According to r2SCAN+U, Li3CoMn2O6 (space group C2) has a paramagnetic Curie–Weiss temperature of 37 K.

At the r2SCAN+U+rVV10 level, the bismuth manganese chloride BiMnCl6 (space group C2) shows a paramagnetic Curie–Weiss temperature of 4.0 K.

At the DFT (r2SCAN) level, Y6CoS4 (space group Cmcm) shows a paramagnetic Curie–Weiss temperature of 382 K.

At the r2SCAN+U level, the titanium vanadium oxide Ti2VO5 (space group C2/c) shows a paramagnetic Curie–Weiss temperature of 7.5 K.

According to r2SCAN+U, RbMnHP3O10 (space group C2/c) has a paramagnetic Curie–Weiss temperature of 21 K.

At the r2SCAN+U+rVV10 level, the magnesium manganese bromide Mg2MnBr6 (space group P-31m) shows a paramagnetic Curie–Weiss temperature of -3.0 K.

At the r2SCAN+U level, RaMn(CO3)F2 (space group P63/m) shows a paramagnetic Curie–Weiss temperature of -36 K.

According to r2SCAN+U, CuZnPdO4 (space group Imma) has a paramagnetic Curie–Weiss temperature of 4.6 K.

At the DFT (r2SCAN) level, GdYScSbO7 (space group Imma) shows a paramagnetic Curie–Weiss temperature of -5.8 K.

According to r2SCAN+U, CoSb2O6 (space group P42/mnm) has a paramagnetic Curie–Weiss temperature of -13 K.

According to DFT (r2SCAN), the lithium calcium osmium oxide Li3Ca2OsO6 (space group C2/m) has a paramagnetic Curie–Weiss temperature of -30 K.

At the DFT (r2SCAN) level, intermetallic LaSc2Zn (space group Immm) shows a paramagnetic Curie–Weiss temperature of 35 K.

At the DFT (r2SCAN) level, YCrIrO6 (space group P-31c) shows a paramagnetic Curie–Weiss temperature of -779 K.

At the DFT (r2SCAN) level, Y2CoRu (space group Fm-3m) shows a paramagnetic Curie–Weiss temperature of -390 K.

At the r2SCAN+U level, the potassium zinc iron fluoride K3Zn2FeF9 (space group C2/m) shows a paramagnetic Curie–Weiss temperature of -7.7 K.

At the r2SCAN+U level, FeTa2O6 (space group P42/mnm) shows a paramagnetic Curie–Weiss temperature of -5.8 K. Experimentally, it has a Curie-Weiss temperature of -8.3 K (roughly, from the magnetic susceptibility, on a single crystal).

At the DFT (r2SCAN) level, Cs2GdYO4 (space group P-3m1) shows a paramagnetic Curie–Weiss temperature of -24 K.

At the r2SCAN+U+rVV10 level, K4CrCl6 (space group P4/mnc) shows a paramagnetic Curie–Weiss temperature of -1.6 K.

According to DFT (r2SCAN), the barium calcium rhenium oxide Ba2CaReO6 (space group P-1) has a paramagnetic Curie–Weiss temperature of 86 K.

According to DFT (r2SCAN), the silver manganese chromium sulfide Ag2MnCr2S6 (space group C2/m) has a paramagnetic Curie–Weiss temperature of 145 K.

At the DFT (r2SCAN) level, intermetallic TaCrMn (space group Imma) (remark: With all its spins parallel, the crystal lies 7.5 meV per spin above this order in r2SCAN, which is far less than in the model. So its spins don't follow the model, and none of these values can be relied on) shows a paramagnetic Curie–Weiss temperature of 404 K.

According to r2SCAN+U, the yttrium manganese chromium oxide Y2MnCrO6 (space group P2_1/c) has a paramagnetic Curie–Weiss temperature of -4.0 K.

At the r2SCAN+U level, Cs2Ni3F8 (space group C2/m) shows a paramagnetic Curie–Weiss temperature of 1.1 K.

According to r2SCAN+U+rVV10, (NH4)2Mn(H2P2O7)2·2H2O (space group P-1) has a paramagnetic Curie–Weiss temperature of -0.27 K.